{"formula": "O3OsRb", "sg": "P63/mmc", "xc": "r2SCAN meta-GGA", "total magnetic moment per atom [μB/atom]": 0.00}
{"formula": "Ni4P3Sc2", "sg": "P-62m", "xc": "r2SCAN meta-GGA", "cell volume per atom [Å3/atom]": 13.0}
{"formula": "Pd2Si(0001) (Fe2P type) covered by Ag(111)", "xc": "r2SCAN+rVV10", "interface separation energy [J/m^2]": 2.23, "adhesion work (no more than twice the surface energy of the metal) [J/m^2]": 2.23, "contact angle [°]": 37, "interface distance d_int [Å]": 2.14}
{"formula": "Al3Rh", "sg": "Cmcm", "xc": "SevenNet-0 (machine-learned potential)", "frequency of the lowest Γ-point optical mode (negative values denote imaginary frequencies) [1/cm]": 49.00}
{"formula": "Cr(110) on TaN-ended TaN(0001) (ε-TaN structure)", "xc": "r2SCAN+rVV10", "interface separation energy [J/m^2]": 3.56, "adhesion work (no more than twice the surface energy of the metal) [J/m^2]": 3.56, "contact angle [°]": 82, "interface distance d_int [Å]": 1.74}
{"formula": "MnNi5(10-10) surface", "sg": "P-62m", "case": "film thickness 11.1 Å", "xc": "r2SCAN meta-GGA", "work function [eV]": 4.21}
{"formula": "delta-aluminum oxyhydroxide", "sg": "Pmn21", "xc": "r2SCAN meta-GGA", "remark": "without LO-TO splitting", "maximum zone-center phonon frequency (no LO-TO splitting) [1/cm]": 2734, "experiment": "AlO(OH) (boehmite, orthorhombic, Cmc21): highest zone-centre phonon 3290 cm⁻¹ (powder, 300 K, FTIR)"}
{"formula": "AsGa3InP3", "sg": "Amm2", "case": "ε_[001] = -1%, uniaxial", "xc": "MS-B86bl", "calculated minimum direct band gap [eV]": 1.137}
{"formula": "Au(001) on Sr-ended SrZrO3(101) (orthorhombic perovskite structure)", "xc": "r2SCAN+rVV10", "interface distance d_int [Å]": 2.60}
{"formula": "Ga8SnZn2", "sg": "Cmmm", "xc": "r2SCAN meta-GGA", "dNN(Ga–Ga) [Å]": 2.57, "Zn–Ga nearest-neighbor distance [Å]": 2.61, "Ga–Sn nearest-neighbor distance [Å]": 2.95}
{"formula": "Ag2Br6HgSn", "sg": "R3", "xc": "r2SCAN+rVV10", "calculated minimum direct band gap [eV]": 1.74, "calculated energy gap including spin-orbit interaction [eV]": 1.37}
{"formula": "CsIn2KPb2", "sg": "P4mm", "case": "sheared by +3.38% between the [100] and [001] axes", "xc": "HSE06 hybrid DFT", "frequency of the lowest Γ-point optical mode (negative values denote imaginary frequencies) [1/cm]": 20.87}
{"formula": "CuSb3Zr2", "sg": "P-4m2", "xc": "r2SCAN meta-GGA", "interband part of Im ε(ω) at a photon energy of 0.5 eV": 26, "interband part of Im ε(ω) at a photon energy of 0.75 eV": 29, "interband part of Im ε(ω) at a photon energy of 1 eV": 28, "interband part of Im ε(ω) at a photon energy of 1.25 eV": 22, "interband part of Im ε(ω) at a photon energy of 1.5 eV": 22, "interband part of Im ε(ω) at a photon energy of 2 eV": 14}
{"formula": "AsB2Sb", "sg": "Cm", "case": "ε_[100] = +2%, uniaxial", "xc": "HSE06 hybrid DFT", "cell volume per atom [Å3/atom]": 15.9}
{"formula": "CuIrY2", "sg": "P4/mmm", "xc": "r2SCAN meta-GGA", "ρλ figure of merit along the worst transport axis [×10⁻¹⁶ Ω m²]": 11.2}
{"formula": "NiSe4V", "sg": "P2/m", "xc": "r2SCAN+rVV10", "calculated monolayer bandgap Eg [eV]": 0.00}
{"formula": "Br2GdI4Rb3", "sg": "C2", "xc": "r2SCAN+rVV10", "absolute value of the spin moment μS at the Gd site (SOC included) [Bohr magnetons]": 6.95, "total spin magnetization with SOC [μB per formula unit]": 6.98}
{"formula": "CuNbO3", "sg": "P21/c", "xc": "r2SCAN meta-GGA", "Cu-site Vzz [×10²¹ V/m²]": 6.50, "ηQ(Cu)": 0.13, "Cu quadrupolar coupling constant CQ (absolute value) [MHz]": 34.6, "highest-frequency Cu NQR line [MHz]": 17.4, "Nb-site Vzz [×10²¹ V/m²]": 5.03, "ηQ(Nb)": 0.86}
{"formula": "Nb5Sb2Te2", "sg": "C2/m", "xc": "r2SCAN+rVV10", "formation energy from the elements [eV per atom]": -0.43}
{"formula": "ThOSe(001)/WSe2(0001), coincidence cell 2", "xc": "r2SCAN+rVV10 with HSE06 band edges", "VBM of ThOSe relative to WSe2 [eV]": -1.17, "CBM of ThOSe relative to WSe2 [eV]": -1.28}
{"formula": "bismuth phosphate", "sg": "Cmcm", "xc": "HSE06 hybrid DFT", "calculated energy gap [eV]": 5.22, "experiment": "BiPO4 (P21/c): band gap 4.49 eV (powder, diffuse reflectance)"}
{"formula": "orthorhombic BiSbSe3", "sg": "Pnma", "case": "Se-on-Sb antisite defect", "xc": "r2SCAN+rVV10 with HSE06 band edges", "no. of unpaired electrons for defect charge +1": 0.00, "no. of unpaired electrons for defect charge 0": 1, "no. of unpaired electrons for defect charge -1": 0.00}
{"formula": "Al3Ru2Zn", "sg": "P4/mmm", "xc": "r2SCAN meta-GGA", "wavelength at the reflectance minimum [nm]": 730, "R at the reflectance dip [%]": 47}
{"formula": "AgAs2CuK4", "sg": "C2/m", "xc": "r2SCAN+rVV10", "K-site Vzz [×10²¹ V/m²]": -1.19, "ηQ(K)": 0.39, "K quadrupolar coupling constant CQ (absolute value) [MHz]": 1.73, "highest-frequency K NQR line [MHz]": 0.889, "Cu-site Vzz [×10²¹ V/m²]": -8.44, "ηQ(Cu)": 0.08}
{"formula": "CaCrO8P2", "sg": "P-3", "xc": "r2SCAN+U", "total magnetic moment per atom [μB/atom]": 0.17}
{"formula": "CrSe3Si", "sg": "R-3", "xc": "r2SCAN+rVV10 and PBEsol+U", "band center of the strongest IR absorption [1/cm]": 430, "integrated molar absorption coefficient of the strongest IR band [km/mol]": 539, "total infrared absorption intensity [km/mol]": 830, "maximum polar-mode LO frequency ωLO [1/cm]": 442}
{"formula": "C6H6AgNO3S", "sg": "P21/c", "case": "F replacing O, Wyckoff 4e, x = 0.11, y = 0.5, z = 0.76, equilibrated with the competing phases the compound would decompose into", "xc": "r2SCAN+rVV10 with HSE06 band edges", "charge-state 0 formation energy (EF at the VB maximum) [eV]": 1.63, "charge-state -1 formation energy (EF at the VB maximum) [eV]": 3.73}
{"formula": "Cl5MnSrTl", "sg": "C2/c", "xc": "r2SCAN + SOC", "MCA constant [MJ/m³]": 0.025, "anisotropy energy E_ani [meV per magnetic atom]": 0.038}
{"formula": "MgO2Zn", "sg": "Pmc21", "case": "Al replacing Mg, defect formation energy minimized over growth conditions", "xc": "r2SCAN with HSE06 band edges", "remark": "further charges may be stable", "formation energy ΔEf with the Fermi level at the center of the bandgap [eV]": -1.08}
{"formula": "InLa", "sg": "P4/mmm", "xc": "r2SCAN meta-GGA", "In quadrupolar coupling constant CQ (absolute value) [MHz]": 205, "highest-frequency In NQR line [MHz]": 34.2}
{"formula": "half-Heusler RhSbZr", "xc": "r2SCAN meta-GGA", "maximum thickness-shear electromechanical coupling coefficient k² [%]": 0.7, "thin-film piezo coefficient e31f (max.) [C/m2]": 0.36, "(e31,f²/ε)_max [GPa]": 0.68}
{"formula": "ThAgPO", "sg": "P4/nmm", "xc": "r2SCAN meta-GGA", "mean on-site interatomic force constant (IFC) for Th [N/m]": 196, "mean on-site interatomic force constant (IFC) for Ag [N/m]": 76, "mean on-site interatomic force constant (IFC) for P [N/m]": 110, "mean on-site interatomic force constant (IFC) for O [N/m]": 137}